We ran DFT (PBEsol) on Ru₂TiMoSi₄ [Pm] (remark: doubtful) and found that its electron-phonon coupling constant λ is 1.007 and its electrons' mean free path at 300 K is 1.839 nm.
When LaAuZn₂Si [Imm2] (cell parameters taken from LaAuZn₂Ge) is calculated with DFT (PBEsol), the electron-phonon coupling constant λ is 0.393 and the electrons' mean free path at 300 K is 7.951 nm.
When HfRhPt [Imm2] (cell parameters taken from TaRhPt) is calculated with DFT (r2SCAN), the electron-phonon coupling constant λ is 0.428 and the electrons' mean free path at 300 K is 6.679 nm.
We ran DFT (r2SCAN) on LaRhGa [Amm2] and found that its electron-phonon coupling constant λ is 0.882 and its electrons' mean free path at 300 K is 2.925 nm.
We ran DFT (PBEsol) on Zr₂Ir [I4/mmm] (remark: doubtful) and found that its electron-phonon coupling constant λ is 0.701. Experimentally, Zr2Ir (tetragonal CuAl2 type, I4/mcm) has an electron–phonon coupling constant of 0.83 (by McMillan's formula, specific heat and Tc).
We ran DFT (r2SCAN) on Au₇Pt [Fm-3m] and found that its electron-phonon coupling constant λ is 0.145 and its electrons' mean free path at 300 K is 36.15 nm.
We ran DFT (r2SCAN) on Cu3Zn5 [Cmmm] and found that its electron-phonon coupling constant λ is 0.275 and its electrons' mean free path at 300 K is 22.81 nm.
When TaS [Cm] is calculated with DFT (PBEsol) (remark: doubtful), the electron-phonon coupling constant λ is 0.108 and the electrons' mean free path at 300 K is 16.17 nm.